Values from experiment

K2NaMnF6 (tetragonal distorted elpasolite, I4/mmm, Z = 2) by measurement -> volume of the conventional unit cell 286.3 Å³
K2NiP2 (Cmcm, Z = 4, diffraction) by measurement -> volume of the conventional unit cell 495.3 Å³
NdRu4B4 (LuRu4B4 type, I41/acd, 72 atoms per cell) by measurement -> volume of the conventional unit cell 847.2 Å³
Sr3MgIrO6 (R-3c, hexagonal axes, Z = 6, powder) by measurement -> volume of the conventional unit cell 898.4 Å³
BaTe (Fm-3m, 8 atoms per cell, diffraction) by measurement -> volume of the conventional unit cell 340.9 Å³
TiCoSn (F-43m, 12 atoms per cell, diffraction) by measurement -> volume of the conventional unit cell 215.7 Å³
SmBa2NbO6 (Fm-3m, 40 atoms per cell) by measurement -> volume of the conventional unit cell 611.5 Å³
Yb2InGe2 (P4/mbm, Z = 2, 120 K, diffraction) by measurement -> volume of the conventional unit cell 223 Å³
LiTaO3 (ferroelectric rhombohedral R3c, R3c, hexagonal axes, 30 atoms per cell, 300 K, hexagonal setting, neutron powder diffraction) by measurement -> volume of the conventional unit cell 316.9 Å³
Cu4Pd (P42/m, Z = 4, diffraction) by measurement -> volume of the conventional unit cell 248.7 Å³
SrTiP2O8 (C2/c, Z = 4, 293 K, diffraction) by measurement -> volume of the conventional unit cell 619.1 Å³
NiP3 (Im-3, 32 atoms per cell, diffraction) by measurement -> volume of the conventional unit cell 477.4 Å³
GeTe (β, cubic, Fm-3m, Z = 4, 733 K) by measurement -> volume of the conventional unit cell 217.1 Å³
Co2TiSn (AlCu2Mn type, Fm-3m, Z = 4, powder) by measurement -> volume of the conventional unit cell 222.5 Å³
GdSbTe (tetragonal ZrSiS-type, P4/nmm, Z = 2, single crystal, single-crystal X-ray diffraction) by measurement -> volume of the conventional unit cell 169.5 Å³
NbF4 (tetragonal SnF4 type, I4/mmm, 10 atoms per cell, X-ray diffraction) by measurement -> volume of the conventional unit cell 135.8 Å³
SrGeO3 (C2/c, Z = 12, 293 K, diffraction) by measurement -> volume of the conventional unit cell 954.7 Å³
C10H8CoN6O4S2 (P-1, 31 atoms per cell, 293 K, diffraction) by measurement -> volume of the conventional unit cell 354.3 Å³
AlAs (F-43m, 8 atoms per cell, single crystal, grown from gallium solution, X-ray diffraction) by measurement -> volume of the conventional unit cell 181.2 Å³
CeO2 (cubic fluorite, Fm-3m, 12 atoms per cell, synchrotron X-ray powder diffraction) by measurement -> volume of the conventional unit cell 158.5 Å³
DyTiGe (P4/nmm, 6 atoms per cell, diffraction) by measurement -> volume of the conventional unit cell 123.8 Å³
Nb3Rh (A15, Pm-3n, 8 atoms per cell) by measurement -> volume of the conventional unit cell 135.6 Å³
TaSi2 (P6422, 9 atoms per cell, single crystal, single-crystal X-ray diffraction) by measurement -> volume of the conventional unit cell 130 Å³
MnAl2O4 (cubic normal spinel, Fd-3m, Z = 8, 300 K, powder X-ray diffraction) by measurement -> volume of the conventional unit cell 553.3 Å³